Calculations on rhombohedral In6NP4As [R3, rhombohedral] with GGA-PBEsol yield a volume of 23.7 Å³/atom.

Calculations on trigonal Ga2GeSi2Te3 [P-3m1, trigonal] with optB86b-vdW yield a volume of 27.2 Å³/atom.

With r²SCAN+U, we obtain for NaUF5 [P21/c] a volume of 19.2 Å³/atom.

With r²SCAN, we obtain for monoclinic CdHgZn2Te4 [Cm, monoclinic] a volume of 31.9 Å³/atom.

Calculations on AgCuSe2 [P21/c] with r²SCAN+rVV10 yield a volume of 20.0 Å³/atom.

Calculations on Al4SnSb2Te [I-42m] with HSE yield a volume of 29.8 Å³/atom.

In the lab, Pu2O3 (P-3m1) shows a volume of 15.10 Å³/atom (diffraction). Calculations on alpha-Pu2O3 with r²SCAN+U yield a volume of 16.9 Å³/atom.

With r²SCAN, we obtain for W8Cr [R-3] a volume of 15.5 Å³/atom.